Values from experiment

## LaB6 (Pm-3m, 7 atoms per cell, diffraction)
Lab-measured results
unit-cell volume: 71.87 Å³